Computed values

When Cu2Sc2Se2TeS (P1, #1) is calculated with DFT-r2SCAN, the atomic volume is 21.1 Å^3/atom.
We ran DFT-r2SCAN on the Sr-Pt-Ag compound Sr4PtAg (C2/c, #15) and found that its atomic volume is 39.1 Å^3/atom.
We ran r2SCAN+rVV10 on ilmenite zinc tin trioxide and found that its atomic volume is 11.3 Å^3/atom.
When the La-Fe-Ga compound La5Fe3Ga2 (I213, #199) is calculated with DFT-r2SCAN, the atomic volume is 24.3 Å^3/atom.
We ran DFT-r2SCAN on the Cu-Ga compound Cu5Ga (P-62m, #189) and found that its atomic volume is 11.9 Å^3/atom.
We ran PET-OMat-S (machine-learned potential) on Ga2Al4InP7 (gallium aluminum indium phosphide) (Cm, #8) and found that its atomic volume is 21.6 Å^3/atom.
When HgCrCl3 (mercury chromium chloride) (R-3, #148) is calculated with r2SCAN+U+rVV10, the atomic volume is 26.7 Å^3/atom.
When the Ir-Mn compound IrMn (P4/mmm, #123) is calculated with DFT-HSE06, the atomic volume is 14.5 Å^3/atom. As measured, it has a volume of 13.53 Å³/atom (diffraction).
When LiNb2O5 (lithium niobium oxide) (P1, #1) is calculated with DFT-HSE06, the atomic volume is 11.4 Å^3/atom.
We ran DFT (LDA) on Mg4S2SeTe (I-42m, #121) and found that its atomic volume is 25.0 Å^3/atom.
When ScLu2AlO6 (scandium lutetium aluminum oxide) (C2/m, #12) is calculated with MACE-MPA-0+D3(BJ) (machine-learned potential), the atomic volume is 11.0 Å^3/atom.
We ran LAK on KOH (P21/c) and found that its atomic volume is 13.6 Å^3/atom. Experimentally, it has a volume of 14.04 Å³/atom (diffraction).